Computed values

Formula & Space group & Case & Method & Result & observed \\
\hline
tetragonal NaRhZn2P & P4/nmm & - & r2SCAN+rVV10 & formation energy -0.38 eV per atom & - \\
cubic MgO (magnesium oxide) & Fm-3m & - & PBE0@PBE & calculated band gap E_g 7.21 eV & band gap = 7.8 eV \\
cubic RhSbS & P213 & - & r2SCAN, of the electrons alone, at long wavelengths & index of refraction 4.208; birefringence magnitude 0.000 & - \\
orthorhombic KTeF5 (potassium pentafluorotellurate) & Pbcm & - & DFT (r2SCAN) & crystal density 3.58 g/cm^3; energy above the convex hull of competing phases -42 meV per atom; cohesive energy 3.65 eV per atom & density = 3.57 g/cm³ (single crystal, X-ray density) \\
Ca2InN & Cmcm & - & DFT-PBE & crystal density 3.87 g/cm^3; energy above the convex hull of competing phases -31 meV per atom; cohesive energy 3.54 eV per atom; D(E_F) 0.32 per eV per atom & Ca2InN (orthorhombic): density = 3.915 g/cm³ (single crystal, 160 K, X-ray density from lattice parameters) \\
Zn2SbN3 & Imm2 & - & DFT (r2SCAN) & formation energy 0.04 eV per atom & - \\
cubic Au (gold) & Fm-3m & - & DFT-PBE & atomic volume 17.9 Å³/atom & volume = 16.96 Å³/atom (diffraction) \\
cubic cesium lithium molybdate & - & - & r2SCAN0 & calculated E_g (direct) 7.19 eV; crystal density 3.39 g/cm^3 & optical gap = 4.2 eV (single crystal, optical absorption edge) \\
rhombohedral WTiN & R3m & - & DFT-PBEsol & lowest optical phonon frequency at Γ (imaginary shown as negative) 178.3 cm^-1 & - \\
LaSBr & P4/nmm & - & HSE06@PBE & calculated band gap E_g 1.99 eV & - \\
VTcCl4F2 & C2/m & transition: Curie & r2SCAN linear response, Monte Carlo & T_C from linear-response J_ij 264 K & - \\
α-cristobalite-like carbon dioxide & - & - & DFT-PBEsol & atomic volume 7.5 Å³/atom & CO2 (Pa-3): volume = 14.82 Å³/atom (150 K, diffraction) \\
hexagonal diamond silicon & - & - & DFT (r2SCAN) & atomic volume 20.1 Å³/atom & Si (Fd-3m): volume = 20.02 Å³/atom (diffraction) \\
rhombohedral LuZn3GaO6 & R3m & - & hybrid DFT (HSE06) & formation energy -2.11 eV per atom & - \\
rhombohedral KLaO2 & R-3m & - & hybrid DFT (HSE06) & Heyd–Scuseria–Ernzerhof (HSE06) bulk modulus B 71 GPa; shear modulus calculated with the HSE06 hybrid functional 39 GPa; E (HSE06) 98 GPa & - \\
antifluorite sodium oxide & - & - & HSE06@PBE & calculated band gap E_g 3.48 eV & - \\